DFT results

1. Cs2TlV3F12 (space group P-1): HSE06 maximum absolute local magnetic moment on V (atomic-sphere integration) 1.52 Bohr magnetons
2. Al9Pd2La (space group I4_1/amd): r2SCAN ε_2^inter(3 eV) 17, ε_2^inter(5 eV) 6.8
3. GaPt2Ti2Sb (space group I-42d), (001) slab, outermost layer half a layer of Pt, subsurface Ti2GaSb, from the bulk band edges: r2SCAN conduction band minimum below the vacuum level 3.8 eV
4. Mn3Rh13 (space group Amm2): r2SCAN orbital-resolved DOS at E_F for Mn 3d (eV⁻¹ per Mn atom) 0.55, orbital-resolved DOS at E_F for Rh 4d (eV⁻¹ per Rh atom) 1.26
5. Ba3AgSi2O8 (space group C2/m): r2SCAN m*_DOS (electrons) 4.2 m₀, CB effective density of states at 300 K 2.2e+20 per cm³, energy separation to the next conduction band of the same spin 4.37 eV, effective mass (holes) 3.6 m₀, m*_DOS,h 3.7 m₀, valence band effective density of states N_v at 300 K 1.8e+20 per cm³
6. PtHoSi (space group Pnma): r2SCAN modulus of rigidity 69.4 GPa, Young's modulus 180 GPa, Poisson's ratio ν 0.29, ρ_calc 11.7 g/cm^3, B 143 GPa, universal elastic anisotropy index 0.27
7. NbBiBa2O6 (space group R-3): r²SCAN shifted to the HSE06 gap with spin–orbit coupling long-wavelength refractive index 2.30, clamped-ion dielectric permittivity ε(∞) 5.29, 589 nm refractive index 2.43, Δn(λ → ∞) 0.020, birefringence Δn at 589 nm 0.012, Abbe no. 11
8. tellurium trioxide (space group C2/m): HSE06 calculated VBM–CBM gap 3.9 eV [experiment: TeO3 (R-3c): band gap 3.1 eV (reanalysis of a published diffuse reflectance spectrum)]